- HgCl (HgCl type, I4/mmm, 8 atoms per cell): cell volume V (measured) 217 Å³, or 27.13 Å³ per atom
- V3Sb (A15, Pm-3n, 8 atoms per cell): cell volume V (measured) 120.6 Å³, or 15.07 Å³ per atom
- Ta3Bi7O18 (P1, 56 atoms per cell, 293 K, diffraction): cell volume V (measured) 810.4 Å³, or 14.47 Å³ per atom
- Co2Al5 (D8_11 (Co2Al5 type), P63/mmc, 28 atoms per cell): cell volume V (measured) 385.7 Å³, or 13.77 Å³ per atom
- Hg3AsBrO4 (P213, Z = 4, diffraction): cell volume V (measured) 605.7 Å³, or 16.83 Å³ per atom
- LaFePO (ZrCuSiAs-type tetragonal, P4/nmm, 8 atoms per cell, single crystal, single-crystal X-ray diffraction): cell volume V (measured) 133.6 Å³, or 16.70 Å³ per atom
- Ce6Mg23As (Fm-3m, 120 atoms per cell, 298 K, diffraction): cell volume V (measured) 3095 Å³, or 25.79 Å³ per atom
- FeCo (B2, Pm-3m, 2 atoms per cell, 298 K): cell volume V (measured) 23.16 Å³, or 11.58 Å³ per atom
- CaHfO3 (Pnma, 20 atoms per cell, powder, X-ray diffraction): cell volume V (measured) 254.8 Å³, or 12.74 Å³ per atom
- NdCrS2O (C2/m, Z = 4, diffraction): cell volume V (measured) 331 Å³, or 16.55 Å³ per atom
- Th3Bi4 (D7_3, I-43d, Z = 4): cell volume V (measured) 873.4 Å³, or 31.19 Å³ per atom
- TaPt2 (Cmcm, 12 atoms per cell, diffraction): cell volume V (measured) 190.7 Å³, or 15.90 Å³ per atom